{"formula": "CuI", "sg": "Cmcm, orthorhombic", "xc": "an optimally tuned hybrid (PBE-based)", "tuned fraction of short-range exact exchange [%]": 28.2, "spatial spread of the Wannier orbital on which the hybrid functional is tuned [Å²]": 0.56}
{"formula": "rock-salt CsI", "case": "-3% biaxial strain in the (001) plane", "xc": "r²SCAN", "theoretical bandgap energy [eV]": 4.55, "experiment": "CsI (Pm-3m): band gap = 6.0 eV (approximate, undoped)"}
{"formula": "PdRb2S4Se2", "sg": "P42/m, tetragonal", "xc": "HSE", "theoretical lowest direct bandgap [eV]": 2.25}
{"formula": "MgTe4Y2", "sg": "Fd-3m, cubic", "xc": "r²SCAN+rVV10", "calculated density [g/cm^3]": 4.86, "signed distance to the hull of all other phases (positive above) [meV atom⁻¹]": 12, "E_coh [eV per atom]": 4.42}
{"formula": "O5SbTa", "sg": "I4mm, tetragonal", "xc": "PET-OMat-S (machine-learned potential)", "remark": "without LO-TO splitting", "highest-frequency Γ mode without LO–TO splitting [1/cm]": 986}
{"formula": "MnCrO4", "sg": "I41md", "xc": "r²SCAN+rVV10", "calculated density [g/cm^3]": 5.12, "signed distance to the hull of all other phases (positive above) [meV atom⁻¹]": 17, "E_coh [eV per atom]": 5.24, "DOS at E_F [per eV per atom]": 0.14}
{"formula": "F6MoRb2", "sg": "P-3m1, trigonal", "xc": "r²SCAN+U", "cell volume per atom [Å³/atom]": 16.6}
{"formula": "FeGe2LaRu", "sg": "I-4m2, tetragonal", "xc": "r²SCAN", "cell volume per atom [Å³/atom]": 18.4}
{"formula": "LiLaS2", "sg": "R-3m", "xc": "r²SCAN+rVV10", "calculated density [g/cm^3]": 3.81, "E_coh [eV per atom]": 5.09}
{"formula": "AgGeInS4", "sg": "I-4, tetragonal", "xc": "TASK", "theoretical bandgap energy [eV]": 2.70}
{"formula": "L12 ScPt3", "sg": "Pm-3m", "xc": "GGA-PBE", "calculated density [g/cm^3]": 16.29, "signed distance to the hull of all other phases (positive above) [meV atom⁻¹]": -328, "E_coh [eV per atom]": 6.23, "DOS at E_F [per eV per atom]": 0.79}
{"formula": "LaMg3", "sg": "Fm-3m, cubic", "xc": "PET-OMat-S (machine-learned potential)", "cell volume per atom [Å³/atom]": 26.2, "experiment": "volume = 26.29 Å³/atom (diffraction)"}
{"formula": "Ba2O9SrTi3", "sg": "P4mm, tetragonal", "case": "+1.6% biaxial strain in the (001) plane", "xc": "PET-OMat-S+D3(BJ) (machine-learned potential)", "strain energy [meV atom⁻¹]": 5.722, "avg. in-plane stress (+ = tension) [GPa]": 4.459}
{"formula": "Heusler Au2ZrIn", "sg": "Fm-3m", "xc": "r²SCAN", "cell volume per atom [Å³/atom]": 19.4, "experiment": "volume = 19.05 Å³/atom (diffraction)"}
{"formula": "AlBaLi3Te4", "sg": "I222, orthorhombic", "xc": "HSEsol", "theoretical lowest direct bandgap [eV]": 2.71, "calculated density [g/cm^3]": 4.59, "signed distance to the hull of all other phases (positive above) [meV atom⁻¹]": 52}
{"formula": "Fe2O5P", "sg": "C2/c, monoclinic", "xc": "r²SCAN+U", "magnetization M [μ_B/atom]": 0.00}